Simulation summary

At the MACE-MPA-0 (machine-learned potential) level, Zn$_{12}$FeMn$_{3}$ [Im-3m] shows a V/N of 14 Å3/atom.
According to r²SCAN, Pb$_{5}$Sc$_{6}$ [Ibam] has a V/N of 25 Å3/atom.
According to rev-vdW-DF2, B3 aluminium antimonide has a V/N of 30 Å3/atom. Experiment gives it a volume of 28.86 Å³/atom (diffraction).
At the r2SCAN+rVV10 level, Ti5Cr [P4/mmm] shows a V/N of 16 Å3/atom.
According to r²SCAN, Y$_{5}$Te [Cm] has a V/N of 32 Å3/atom.
According to r²SCAN, Co$_{7}$Hf$_{4}$Si$_{6}$ [Im-3m] has a V/N of 13 Å3/atom.
According to r2SCAN+rVV10, NaSbN2 [I-42d] has a V/N of 15 Å3/atom.
According to GGA-PBEsol, FeLa$_{2}$KO$_{6}$ [R-3] has a V/N of 14 Å3/atom.
According to r2SCAN+rVV10, Zn$_{2}$CdSe$_{3}$ [Cmc2$_{1}$] has a V/N of 24 Å3/atom.
According to r²SCAN, Zn$_{6}$CuRhBa$_{2}$ [Fm-3m] has a V/N of 22 Å3/atom.
At the r2SCAN+rVV10 level, Ga$_{2}$ZnSiAs$_{4}$ [I-42m] shows a V/N of 22 Å3/atom.
At the r2SCAN+rVV10 level, CuGd$_{2}$CsS$_{4}$ [Cmcm] shows a V/N of 24 Å3/atom.
At the rMS-RPBEl level, AgZr$_{4}$Hf [P4/mmm] shows a V/N of 22 Å3/atom.
According to r²SCAN, Ca2PdAu [P21/m] has a V/N of 24 Å3/atom.
According to r2SCAN+rVV10, Cs$_{3}$As$_{2}$ [C2/c] has a V/N of 40 Å3/atom.
At the r²SCAN level, GaAgLa$_{4}$ [P4/mcc] shows a V/N of 30 Å3/atom.
At the MACE-MPA-0 (machine-learned potential) level, NpOSe [P4/nmm] shows a V/N of 17 Å3/atom. Measurements on it find a volume of 17.31 Å³/atom (100 K, diffraction).
According to r²SCAN, La2CrTaN5 [P21] has a V/N of 14 Å3/atom.
At the r2SCAN+rVV10 level, C$_{12}$H$_{15}$ClN$_{4}$O$_{3}$ [P-1] shows a V/N of 9 Å3/atom.
At the r²SCAN level, ZnNi$_{5}$Sb [P4/mmm] shows a V/N of 13 Å3/atom.
According to r²SCAN, CuZrSiP [P4/nmm] has a V/N of 15 Å3/atom.
According to r2SCAN+SOC, Al$_{5}$Cu$_{3}$ [P2/m] has a V/N of 14 Å3/atom.
At the r2SCAN+U level, VCaO$_{3}$ [Pnma] shows a V/N of 14 Å3/atom.
According to PET-OMAD-S (machine-learned potential), Pb2HgSnTe4 [R3m] has a V/N of 31 Å3/atom.
According to r2SCAN+rVV10, vacancy-ordered double perovskite caesium hafnium chloride has a V/N of 30 Å3/atom.
At the r2SCAN+U level, V$_{4}$P$_{7}$O$_{24}$ [P-1] shows a V/N of 13 Å3/atom.
At the r2SCAN+U level, KCeS$_{2}$O$_{8}$ [P-1] shows a V/N of 13 Å3/atom.
At the r²SCAN level, Sc4In5 [I4/mmm] shows a V/N of 23 Å3/atom.
At the GGA-PBEsol level, Ru$_{2}$Mo [P6$_{3}$/mmc] shows a V/N of 14 Å3/atom.
At the PET-OMat-S (machine-learned potential) level, CuPb4S2Te3 [I4mm] shows a V/N of 30 Å3/atom.
According to r2SCAN+rVV10, tin ditelluride (SnTe$_{2}$) [P-3m1] has a V/N of 32 Å3/atom.
According to r²SCAN, ZnCu$_{2}$Sr$_{2}$O$_{2}$Se$_{2}$ [I4/mmm] has a V/N of 17 Å3/atom.